Calculated properties

## WIr2 (Cmcm)
r2SCAN meta-GGA results
Im ε_inter at ħω = 0.5 eV: 44
Im ε_inter at ħω = 0.75 eV: 27
Im ε_inter at ħω = 1 eV: 24
Im ε_inter at ħω = 1.25 eV: 26
Im ε_inter at ħω = 1.5 eV: 30
Im ε_inter at ħω = 2 eV: 31

## ScMgRhSn (F-43m)
r2SCAN meta-GGA results
band gap Eg neglecting spin-orbit coupling (r2SCAN): 0.42 eV

## PtSi2O6 (P-3)
r2SCAN meta-GGA results
enthalpy of formation: -2.18 eV/atom

## Ba2Ta2O7 (C2/m)
PET-OMAD-S (machine-learned potential) results
lowest zone-center optical phonon frequency (negative if imaginary): 64.60 cm⁻¹

## RuIr3 (P4/mmm), (110) slab, slab thickness = 5.7 Å
mBEEF results
remark: doubtful: it includes the strain energy of another functional's geometry
surface energy: 3.28 J/m2

## cubic indium oxide, Vac_In–H_i center
HSE06 hybrid DFT results
binding energy (Fermi level at the conduction band minimum, energy cost of separating the pair): 2.55 eV
binding energy (neutral pair from neutral constituents, energy cost of separating the pair): 2.17 eV

## Fe3Pt2 (I4/mmm)
PET-OMat-S (machine-learned potential) results
average volume per atom: 13.5 Å³/atom

## Pd6Ag2P (Fm-3m)
r2SCAN meta-GGA results
per-atom electron population of the occupied Pd(4d) states: 9.3
mean energy of the filled palladium 4d states measured from the Fermi level: -2.76 eV
per-atom electron population of the occupied Ag(4d) states: 9.9
mean energy of the filled silver 4d states measured from the Fermi level: -3.89 eV
per-atom electron population of the occupied P(3p) states: 3.2
mean energy of the filled phosphorus 3p states measured from the Fermi level: -5.94 eV

## MnZrTe3 (P2_1/m)
r²SCAN+rVV10 results
B/G: 2.04
longitudinal sound velocity vL: 3.81 km s⁻¹
transverse sound velocity: 2.07 km s⁻¹
average sound speed v_avg: 2.31 km s⁻¹
characteristic Debye temperature Θ: 230 K
amorphous limit of the lattice thermal conductivity: 0.50 W m-1 K-1

## Ca2Rh3Si (R-3m)
r2SCAN meta-GGA results
Im ε_inter at ħω = 3 eV: 9.1
Im ε_inter at ħω = 5 eV: 6.9

## Cu2SiTe2Se (Cmc2_1)
r2SCAN meta-GGA results
Fröhlich α (electrons): 0.142
polaron binding energy for electrons: 4.6 meV
polaron-renormalized electron effective mass: 0.47 m_0
hole Fröhlich coupling constant: 0.161
h⁺ polaron binding energy: 5.2 meV
m_pol (holes): 0.58 m_0

## Pd4Au5, (001) film, about 12 Å thick ({100} on the underlying cubic axes), with Ag for the outermost Au
HSE06 hybrid DFT results
density of electronic states g(E) within roughly 0.2 eV on either side of the Fermi level: 0.343 states/eV per atom

## SrPtV2O8 (P-3m1)
r2SCAN meta-GGA results
shear modulus: 20.6 GPa
Young's modulus (Y): 57.0 GPa
Poisson ratio: 0.39
mass density: 4.78 g/cm³
bulk modulus: 81.7 GPa
universal anisotropy factor AU: 5.3

## Tl2TmYS4 (P2/m)
r²SCAN+rVV10 results
remark: 4f levels left out
E_hull: 1 meV/atom
mass density: 6.51 g/cm³
E_form (SOC): -1.705 eV/atom

## ZnTi6N4 (P6_3/mmc)
r2SCAN meta-GGA results
total magnetic moment per atom: 0.00 Bohr magnetons per atom

## TlMoS2 (P6_3/mmc)
rev-vdW-DF2 results
computed band gap: 0.00 eV

## P-4m2 InGaSb2(001) [zincblende (100)] on F-43m GaSb(100), fit 2
r²SCAN+rVV10 results
smallest atom-to-atom distance between the two slabs: 2.64 Å
potential step due to the interface dipole: 0.01 eV

## 64Ta2O5-16.2Al2O3-19.8BaO glass (mol%)
r²SCAN with HSE06's shift results
remark: a learned potential made the glass
computed optical band gap (Tauc): 4.829 eV
n at 633 nm: 1.983

## ordered Hf0.25Zr0.5Ti0.25Te2 (P2/m), 2D slab, 2 ML
r²SCAN+SOC results
computed band gap: 0.00 eV

## γ-Ag2WO4 (Fd-3m)
RPBE results
lattice parameter a: 9.690 Å
observed: a = 9.335 Å (powder X-ray diffraction)

## NaMgAsO4 (I-4)
r2SCAN meta-GGA results
CBM effective mass: 0.48 m_0

## C36H34N2NiO6 (P-1)
r²SCAN+rVV10 results
dE_g/dP: -27.6 meV/GPa
computed change in band gap per unit volumetric strain: 0.36 eV
computed aV (lowest direct gap): 0.89 eV
bulk modulus: 13.0 GPa

## TmMo2SbO9 (C2/c)
r2SCAN meta-GGA results
per-atom electron population of the occupied Sb(5p) states: 1.5
normalized first moment of the occupied Sb 5p projected density of states about the VBM: -3.12 eV
per-atom electron population of the occupied O(2p) states: 4.8
normalized first moment of the occupied O 2p projected density of states about the VBM: -2.64 eV

## CrSnO4 (P2_1/c)
r²SCAN+U results
Cr spin moment magnitude (with SOC): 1.84 μB
net μ_spin (SOC): 2.00 μB per formula unit